Computed values

TaCoRhIr [Pmmm] was studied in r2SCAN meta-GGA, where its elastic modulus c11 equals 443 GPa, its elastic modulus c12 equals 228 GPa, its elastic modulus c13 equals 205 GPa, its elastic modulus c22 equals 351 GPa, its elastic modulus c23 equals 182 GPa and its elastic modulus c33 equals 384 GPa.
Within r2SCAN+rVV10, C7H14Cl2N6OS2 [P-1] is found to have a N 2p orbital occupancy per atom of 3.8, a N 2p-band center vs. VBM (occupied states) of -5.25 eV, a S 3p orbital occupancy per atom of 3.9, a S 3p-band center vs. VBM (occupied states) of -2.93 eV, a Cl 3p orbital occupancy per atom of 5.7 and a Cl 3p-band center vs. VBM (occupied states) of -0.79 eV.
Within r2SCAN+rVV10, Fm-3m Th(100) on Pm-3m TmMg(100) is found to have a separation work of 2.00 J/m², a minimum distance across the interface d_min of 3.24 angstrom and a Φ(Th) − Φ(TmMg) of 0.43 eV.
Within r2SCAN meta-GGA, AgCd2AlTe4 [I-42m] (ε_biax = +3% in the (001) plane) is found to have a calculated E_g^dir of 1.272 eV.
Experimentally, unstrained HfO2 (Pbca) has a volume of 11.04 Å³/atom (diffraction). antipolar orthorhombic HfO2 (uniaxial strain ∥ [100]: +2%) was studied in PET-OMAD-S (machine-learned potential), where its atomic volume equals 11.0 A^3/atom.
Within r2SCAN meta-GGA, NaLiBe2As2 [P4/nmm] is found to have a magnetization M of 0.00 Bohr magnetons per atom.
cubic Laves phase PuPt2 was studied in DFT-LDA, where its magnetization M equals 1.70 Bohr magnetons per atom.
Within DFT (PBEsol), Ta4OsBeSi2 [I4/mcm] is found to have a formation energy of -0.47 eV atom⁻¹.
PaGeSe3 [Pmc21] was studied in HSE06 hybrid DFT, where its largest absolute integrated magnetization in any Pa atomic sphere equals 0.81 μ_B.
the α-Cu2P2O7(1 0 -1) surface (outermost layer O, subsurface O (out of CuO), O (out of PO), P (out of PO), Cu (out of CuO) and O) was studied in r2SCAN meta-GGA, where its position of filled surface states above the valence band edge equals 0.27 eV, its empty surface state depth below E_C equals 0.15 eV and its direction-averaged surface stress (tensile positive) equals 0.5 N/m.
CaGa2S4 [Cccm] was studied in r2SCAN meta-GGA, where its mean Ca Bader volume equals 14.4 Å³, its mean Ga Bader volume equals 11.8 Å³ and its mean S Bader volume equals 28.9 Å³.
Within r2SCAN with HSE06 band edges, the F self-interstitial in BaTiF6 [R-3m] is found to have a zero-phonon line for electron capture in charge state 0 of 4.07 eV, a Franck-Condon shift d_FC for capture of an electron by a center of charge 0 of 1.47 eV, an average vibrational quantum for electron capture by a centre of charge 0 of 55 meV, an emission peak energy for radiative electron capture in charge state 0 of 2.60 eV and a spectral width of the emission at room temperature (e⁻ capture, initial q = 0) of 0.76 eV.
Sr2PdIn7 [P-4m2] was studied in r2SCAN meta-GGA, where its average QTAIM charge of Sr equals 1.41 e, its average QTAIM charge of Pd equals -0.84 e and its average QTAIM charge of In equals -0.28 e.
Lu2Ni12As7 [P-6] was studied in r2SCAN meta-GGA, where its elastic modulus c11 equals 242 GPa, its elastic modulus c12 equals 134 GPa, its elastic modulus c13 equals 122 GPa, its elastic modulus c33 equals 230 GPa and its elastic modulus c44 equals 45.9 GPa.
Within r2SCAN meta-GGA, MgGeF6 [R-3] is found to have a formation energy of -3.14 eV atom⁻¹.
Holes in wurtz-stannite Ag2CdSiS4 was studied in r2SCAN + spin-orbit coupling, where its maximum power factor per unit relaxation time (PF/τ) for Seebeck magnitudes ≥ 100 μV/K at room temperature equals 5.6 ×10¹⁰ W/(m K² s).
Within r2SCAN meta-GGA, La5Si3O [I4/mcm] is found to have a La 5d orbital occupancy per atom of 2.0, an E_F-referenced center of mass of the occupied La 5d partial DOS of -2.15 eV, a La 4f orbital occupancy per atom of 0.2, an E_F-referenced center of mass of the occupied La 4f partial DOS of -1.98 eV, a Si 3p orbital occupancy per atom of 2.9 and an E_F-referenced center of mass of the occupied Si 3p partial DOS of -1.87 eV.
Within DD-RSH-CAM, substitutional Zr on the Y site in Y3Au3Sb4 [I-43d] (remark: further charges may be stable) is found to have a (+/0) CTL above the VBM of 0.77 eV and a donor ionization energy (+/0) of 0.00 eV.
Within DFT (PBEsol), the Hf2PtGa2(1 0 0) surface [C2/m] (9.0-Å-thick slab) is found to have a surface energy per unit area of 2.03 J/m².
Within r2SCAN+rVV10 with HSE06 band edges, substitutional Cl on the Se site in CsAs2Se3 [Pnma] (4c position, (x, y, z) = (0.09, 0.25, 0.59), growth chemical potentials minimizing the defect's E_form) is found to have a formation energy with the Fermi level at midgap of 1.06 eV.
Within r2SCAN+U, Cs2CoF4 [I4/mmm] is found to have a Co–F nearest-neighbor distance of 2.00 angstrom and a Cs–F nearest-neighbor distance of 3.01 angstrom.
Within r2SCAN meta-GGA, RuPdPt14 [P4/mmm] is found to have a Fermi-level density of states g(E_F) in the presence of SOC of 1.39 per eV per atom.
BaAg2SnSe2S2 [C2] was studied in r2SCAN+rVV10, where its ΔE_hull equals 6 meV/atom, its cohesive energy equals 3.84 eV atom⁻¹, its ρ_calc equals 5.48 g/cc and its SOC-corrected formation energy equals -0.890 eV atom⁻¹.
The (010) surface of TlF3 [Pnma] (ending in F over TlF) was studied in r2SCAN meta-GGA, where its direction-averaged surface stress (tensile positive) equals 0.4 N/m.